Simulation summary

At the r2SCAN + spin-orbit coupling level, valence-band holes in AsRuSb in No. 31 (remark: The undoped crystal's own electrons and holes change the coefficient by 10 μV/K or more up to 10¹⁹ per cm³ at 600 K and up to 10²⁰ at 900 K, and the second set's often at heavier doping and lower temperature too. Those values hang on the gap, and on giving electrons and holes the same relaxation time. r2SCAN usually makes a gap too narrow. HSE06 gives these bands a gap of 0.72 eV) shows a highest power factor over relaxation time (300 K) of 36 ×10¹⁰ W/(m K² s), a highest power factor over relaxation time (600 K) of 89 ×10¹⁰ W/(m K² s) and a highest power factor over relaxation time (900 K) of 120 ×10¹⁰ W/(m K² s).
At the r²SCAN level, Ba2CuInS4 (barium copper indium sulfide) in No. 11 shows a volume of 27.2 Å³/atom.
At the MS-PBEl level, CoIrGe2 (cobalt iridium germanide) in No. 31 (+2% uniaxial strain along [010]) shows a density of states within about 0.2 eV of the Fermi level of 0.670 states/eV per atom.
According to r²SCAN, GeSc5Te4 in No. 87 has a reflectance (450 nm) of 33 %, a reflectance (550 nm) of 34 %, a reflectance (633 nm) of 32 % and a reflectance (650 nm) of 32 %.
At the rVV10 level, ordered PtBr2.5Cl0.5I in No. 8 shows a density of 6.356 g/cm³, a mean distance to the nearest neighbour of 2.563 Å, a lattice constant a of 11.31 Å, a lattice constant b of 7.806 Å, a lattice constant c of 8.462 Å and a β of the conventional cell of 131.0 °.
At the PBEsol level, Na2SrGeS4 in R3c shows a lattice constant a of 23.479 Å and a lattice constant c of 6.900 Å. Experiment gives it a = 23.543, c = 6.946 Å (296 K, diffraction).
At the r2SCAN+U level, ordered Cd0.5Zn0.5NiF4 in No. 65 shows an energy above hull of 30 meV/atom and a density of 5.06 g/cm³.
According to r²SCAN, intermetallic Ti4Mn3Pt in No. 47 has a states at Fermi level with spin-orbit coupling of 0.46 per eV per atom and a cohesive energy with spin-orbit coupling of 4.55 eV/atom.
According to mBEEF, Ti3NbMn4 in C2/m (remark: doubtful: it includes the strain energy of another functional's geometry) has a formation energy of -0.08 eV/atom.
According to PBEsol, CoAl4 in I4/mmm (+2.25% shear strain between [110] and [001]) has a density of states within about 0.2 eV of the Fermi level of 0.432 states/eV per atom, a Drude plasma energy (mean over directions) of 6.569 eV, a resistivity times mean free path, ρλ (mean over directions) of 9.287 10⁻¹⁶ Ω m², an energy relative to the unstrained cell of 1.201 meV/atom and a shear stress of 1.179 GPa.
According to r²SCAN, the inner-shell 1s electrons of O atoms in SiO2 (silica) in No. 72 (reference: IrO2, in space group 136) has a binding energy from the valence band top of 529.61 eV, a binding energy shift of -0.39 eV, an initial state part of the shift of -3.84 eV and a screening part of the shift of 3.44 eV.
At the r²SCAN level, intermetallic Ba5Ga2Al3Sn in No. 187 shows a formation energy of -0.54 eV/atom.
According to WC, wolframite-type gallium niobate has an electron effective mass of 1.05 m_e.
At the TASK level, AgLaOTe in No. 123 shows a calculated band gap of 1.52 eV.
At the r²SCAN level, L21 AlCo2Fe (at 600 K) shows a frequency below which heat is carried (50%) of 156 cm-1 and a frequency below which heat is carried (90%) of 230 cm-1.
At the r2SCAN+rVV10 level, amorphous Sb24Se37Te39 (remark: a learned potential made the glass; this method failed its lab check; its conductivities tend to be low) shows a Allen-Feldman thermal conductivity at 300 K of 0.154 W/(m K) and a thermal diffusivity at 300 K of 0.126 mm²/s.